Calculated properties

| Crystal | Symmetry | Case | Method | Remark | Result | experimental value |
|---|---|---|---|---|---|---|
| Sm2Ti2O7 | P2_1 | - | DFT-HSE06 | 4f levels left out | calculated E_g 4.6 eV | Sm2Ti2O7 (Fd-3m): band gap = 3.5 eV |
| KHgSbBr6 | P312 | - | DFT-HSE06 | - | calculated E_g (direct) 3.26 eV; calculated electronic band gap E_g with SOC included 2.76 eV; calculated lowest direct energy gap with spin–orbit effects 3.20 eV | - |
| Sr6AsN | C2/m | - | DFT-r2SCAN | - | average DOS within approximately ±0.2 eV of the Fermi level 0.752 states/eV per atom | - |
| C14H10O2 | P-1 | - | r2SCAN+rVV10 | - | E_above_hull 187 meV per atom; cohesive energy 5.40 eV atom⁻¹; density ρ 1.45 g/cc | - |
| HfPtCu | I4mm | - | DFT-r2SCAN | - | real relative permittivity (n² − k²) at 633 nm 10; ε_2 at 633 nm 13 | - |
| CeMoO4Cl | P21/c | - | r2SCAN+U | - | μ_0M 0.11 T | - |
| perovskite SmVO3 | - | (001) surface plane, 2 O termination above O | r2SCAN+U | - | surface energy per unit area 1.6 J/m2 | - |
| Mg2C3 | C2/m | neutral V(Mg) defect, magnesium-rich environment | DFT-r2SCAN | - | formation energy without structural relaxation 3.99 eV | - |
| CaCu4As3 | P4/mmm | (102) surface plane | DFT-r2SCAN | - | surface energy per unit area 0.4 J/m2 | - |
| CsZn4P3 | P4/mmm | - | DFT-r2SCAN | - | formation energy from the elements -0.4 eV atom⁻¹ | - |
| baddeleyite (ZrO2) | - | Al(Zr)–Ta(Zr) pair | DFT-HSE06 | the host may rearrange around Al_Zr–Ta_Zr(+2); the host may rearrange around Al_Zr(+1) | binding energy for Al(Zr)^{•} + Ta(Zr)^{•} ⇌ (Al(Zr)-Ta(Zr))^{••} (positive means attraction) -0.02 eV | - |
| Hf3Ru4Zn | R-3m | - | PBEsol+DMFT | - | max. long-lived d moment (PM state) 0.083 μ_B; max. instantaneous d moment 1.440 μ_B; QP mass enhancement 1.079 | - |
| Cs2Al2O(PO4)2 | P-1 | - | DFT-r2SCAN | - | EFG tensor eigenvalue V_zz for Cs 7.08 ×10²¹ V/m²; asymmetry parameter of the electric field gradient at Cs 0.65; size of the Cs NMR quadrupolar coupling C_Q 0.587 MHz; highest-frequency Cs NQR line 0.120 MHz; EFG tensor eigenvalue V_zz for Al -2.42 ×10²¹ V/m²; asymmetry parameter of the electric field gradient at Al 0.07 | - |
| Fe2RhCl8 | Cm | - | r2SCAN+U+rVV10 | - | number of 3d electrons per iron atom in filled states 6.0; band center ε_3d − E_VBM of occupied Fe states -5.08 eV; number of 4d electrons per rhodium atom in filled states 7.6; band center ε_4d − E_VBM of occupied Rh states -2.63 eV; number of 3p electrons per chlorine atom in filled states 5.4; band center ε_3p − E_VBM of occupied Cl states -3.06 eV | - |
| perovskite SrCoO3 | - | - | DFT-r2SCAN | - | mean atomic volume 11 Å3/atom | volume = 11.23 Å³/atom (diffraction) |
| InAl3Sb2As2 | Cm | (010)-plane biaxial strain: +0.8% | DFT-PBEsol | without LO-TO splitting | maximum zone-center phonon frequency (no LO-TO splitting) 343 cm-1 | - |